Ca2In2S5 (P-3m1, trigonal) was studied in r²SCAN + SOC (remark: The undoped crystal's own electrons and holes change the coefficient by 10 μV/K or more up to 10¹⁸ per cm³ at 900 K, and the second set's often at heavier doping and lower temperature too. Those values hang on the gap, and on giving electrons and holes the same relaxation time. r2SCAN usually makes a gap too narrow. HSE06 gives these bands a gap of 1.64 eV), where its S (undoped, 600 K) equals -670 μV K⁻¹ and its S (undoped, 900 K) equals -446 μV K⁻¹.
Within DFT-r2SCAN, Sc2MgPt2 (P4/mbm, tetragonal) is found to have a dNN(Sc–Pt) of 2.73 Å and a dNN(Mg–Pt) of 2.87 Å.
Within DFT-r2SCAN, CoNiB2 (Pmc21, orthorhombic) is found to have a bulk modulus K of 299 GPa.
LaTa3O9 (Pnma) (at 300 K) was studied in DFT-r2SCAN, where its median group speed of heat-carrying modes in the direction of poorest heat conduction equals 1.6 km s⁻¹.
Ba2Pt3CuSi4 (P-4m2, tetragonal) was studied in DFT-r2SCAN, where its shear modulus equals 35.4 GPa, its Young's modulus equals 92.8 GPa, its Poisson's ratio equals 0.31, its theoretical density equals 8.80 g cm⁻³, its bulk modulus −V(∂P/∂V) equals 73.9 GPa and its universal anisotropy index (5G_V/GR + KV/KR − 6) equals 1.7.
Within HSE06 + SOC, valence-band holes in CaZnAsF (P4/nmm, tetragonal) is found to have a Seebeck coefficient (1e+18 cm⁻³ doping, 300 K) of 566 μV K⁻¹, a Seebeck coefficient (1e+19 cm⁻³ doping, 300 K) of 372 μV K⁻¹, a Seebeck coefficient (1e+20 cm⁻³ doping, 300 K) of 211 μV K⁻¹ and a Seebeck coefficient (1e+21 cm⁻³ doping, 300 K) of 64 μV K⁻¹.
Within HSE06+D3, HfSn2SSe5 (P3m1) (-0.75% uniaxial strain along [1-100]) is found to have a computed bandgap energy of 1.30 eV.
Within DFT-HSE06, a Mg substitutional on Sc in BaPr2Sc2O7 (P42/mnm, tetragonal) (remark: 4f levels left out) is found to have a transition level ε(+/0) measured from the VBM of 0.35 eV, a transition level ε(+/0) measured down from the CBM of 4.83 eV, a transition level ε(0/-) measured from the VBM of 0.56 eV and a transition level ε(0/-) measured down from the CBM of 4.62 eV.
BaRu(AsO4)2 (P-3, trigonal) was studied in DFT-r2SCAN, where its EFG tensor eigenvalue Vzz for Ba equals 9.44 ×10²¹ V/m², its EFG asymmetry (Ba) equals 0.10, its modulus of the barium nuclear quadrupole coupling e²Qq/h equals 53.9 MHz, its highest zero-field quadrupole resonance frequency of the Ba nuclei equals 27.0 MHz, its EFG tensor eigenvalue Vzz for Ru equals 19.2 ×10²¹ V/m² and its EFG asymmetry (Ru) equals 0.48.
Within DFT-HSE06, ordered Ni2Ge0.5Si0.5 (P4/mmm, tetragonal) is found to have a lowest Γ-point phonon frequency excluding acoustic modes (imaginary reported as negative) of 142.7 cm-1.
Within DFT-r2SCAN, Li4GaOsO6 (C2, monoclinic) is found to have a density-of-states mass of conduction electrons of 12 mₑ, an electron effective density of states (Nc) at 300 K of 1.1e+21 cm⁻³, a splitting between the lowest CB and the next like-spin CB of 0.05 eV, a mh of 4.8 mₑ, a valence-band density-of-states effective mass of 5.3 mₑ and an effective DOS Nv (T = 300 K) of 3.1e+20 cm⁻³.
Within HSE06 + SOC, electron carriers in LaAsTe (Pnma, orthorhombic) is found to have a Seebeck coefficient (1e+18 cm⁻³ doping, 900 K) of -43 μV K⁻¹, a Seebeck coefficient (1e+19 cm⁻³ doping, 900 K) of -194 μV K⁻¹, a Seebeck coefficient (1e+20 cm⁻³ doping, 900 K) of -194 μV K⁻¹ and a Seebeck coefficient (1e+21 cm⁻³ doping, 900 K) of -77 μV K⁻¹.
Within r²SCAN+D3(BJ), ZrTaSnS6 (Cm, monoclinic) is found to have a cell volume per atom of 21.9 Å3/atom.
Within r²SCAN with HSE06 band edges, a vacancy on the F sublattice in Rb2NaAl6F21 (C2, monoclinic) (site 4c at 0.14 0.72 0.12, in the growth that favours it most) (remark: By its imaginary polar vibration the perfect crystal would distort at 0 K, and these numbers are for the undistorted form) is found to have a defect formation energy of the +1 charge state for EF at the valence band edge of -5.45 eV, a defect formation energy of the 0 charge state for EF at the valence band edge of 1.83 eV and a defect formation energy of the -1 charge state for EF at the valence band edge of 10.22 eV.
Within r²SCAN with HSE06 band edges, a S substitutional on P in Ca4AsPO (I4mm, tetragonal) (in the growth that favours it most) (remark: further charges may be stable) is found to have a defect formation energy of the +1 charge state for EF at the valence band edge of -1.06 eV and a defect formation energy of the 0 charge state for EF at the valence band edge of 0.96 eV.
V2SiO4 (Fd-3m, cubic) was studied in Boltzmann equation in r²SCAN+U (remark: without scattering by spins), where its ratio of maximum to minimum directional lattice thermal conductivity at 300 K from the Boltzmann transport equation with r2SCAN+U equals 1.00, its κ_lat along the lowest-conductivity axis (T = 300 K, BTE, r²SCAN+U) equals 39.59 W/(m K), its orientation-averaged phonon thermal conductivity at T = 300 K from r²SCAN+U Boltzmann transport calculations equals 39.59 W/(m K) and its average κ_lat (r2SCAN+U, 300 K, grain size 20 nm) equals 9.72 W/(m K).
Within r²SCAN + SOC, electron carriers in TbSF (P4/nmm, tetragonal) is found to have a Seebeck coefficient (1e+18 cm⁻³ doping, 900 K) of -529 μV K⁻¹, a Seebeck coefficient (1e+19 cm⁻³ doping, 900 K) of -332 μV K⁻¹ and a Seebeck coefficient (1e+20 cm⁻³ doping, 900 K) of -151 μV K⁻¹.
Within DFT-HSE06, an As-on-B antisite adjacent to an As-on-B antisite in cubic boron arsenide (F-43m, cubic) is found to have a net magnetic moment of the defect with charge +3 of 1 Bohr magnetons, a net magnetic moment of the defect with charge +1 of 1 Bohr magnetons and a net magnetic moment of the defect with charge 0 of 0 Bohr magnetons.
Within r²SCAN+rVV10, C10H16FeN6O2 (Cc, monoclinic) is found to have an E above hull of 307 meV atom⁻¹, a cohesive energy of the solid of 4.47 eV/atom and a theoretical density of 1.58 g cm⁻³.
Al8CO4N4 (P3, trigonal) was studied in DFT-HSE06, where its computed bandgap energy equals 4.44 eV.
Co3SnB (Pm-3m, cubic) was studied in DFT-r2SCAN, where its theoretical density equals 8.87 g cm⁻³, its energy relative to competing phases equals 136 meV atom⁻¹, its cohesive energy of the solid equals 4.71 eV/atom and its density of states at the Fermi level equals 0.39 per eV per atom.
Sc3WO7 (C2221, orthorhombic) was studied in r²SCAN+U, where its average atomic basin volume of scandium from Bader analysis equals 8.7 Å3, its average atomic basin volume of tungsten from Bader analysis equals 9.8 Å3 and its average atomic basin volume of oxygen from Bader analysis equals 12.9 Å3.
Hg4SSe2Te (P-4m2) (on the lattice of Cd4SSe2Te) was studied in DFT-PBEsol, where its ⟨dNN⟩ equals 2.628 Å and its Hg-site bond length averaged over the 4 nearest neighbours equals 2.654 Å.
Cu3HfTe4 (P-43m) was studied in r²SCAN+rVV10, where its EFG asymmetry (Te) equals 0.00.
amorphous Zr0.9Sc0.1O1.19N0.51/GaN was studied in r²SCAN with hybrid band edges (remark: a learned potential made the glass; this method failed a lab check: barrier for electrons), where its conduction-band offset (Zr0.9Sc0.1O1.19N0.51 minus GaN) equals 0.586 eV.
Within DFT-r2SCAN, gallium (P-1, triclinic) is found to have a cell volume per atom of 18.1 Å3/atom. Experimentally, Ga (Cmcm) has a volume of 18.63 Å³/atom (220 K, diffraction).
An isolated sheet of SrPbZn2O2S2 (P3m1, trigonal) (1 layer) was studied in r²SCAN+rVV10, where its cleavage energy Ecl equals 2.02 J m-2.
MoCoGe (Pnma, orthorhombic) was studied in OFR2 (remark: doubtful: it includes the strain energy of another functional's geometry), where its formation energy per atom equals -0.14 eV/atom.
Within DFT-r2SCAN, Sc4Rh3 (R-3m, rhombohedral) is found to have a Fermi-level density of states of 0.60 per eV per atom.
Mn4Si7 (P-4c2) (+1.6% uniaxial strain along [001]) was studied in PET-OMAD-S (machine-learned potential), where its cell volume per atom equals 11.7 Å3/atom. When unstrained Mn4Si7 (P-4c2) is measured, the volume is 12.16 Å³/atom (diffraction).
Sc2TiPd5 (Pbam, orthorhombic) was studied in DFT-r2SCAN, where its ρλ product along the least favorable axis equals 21.2 ×10⁻¹⁶ Ω m².
Within HSE06 + SOC, electron carriers in Cs2NaVO4 (P21/m, monoclinic) is found to have a Seebeck coefficient (1e+18 cm⁻³ doping, 300 K) of -664 μV K⁻¹, a Seebeck coefficient (1e+19 cm⁻³ doping, 300 K) of -466 μV K⁻¹, a Seebeck coefficient (1e+20 cm⁻³ doping, 300 K) of -271 μV K⁻¹ and a Seebeck coefficient (1e+21 cm⁻³ doping, 300 K) of -99 μV K⁻¹.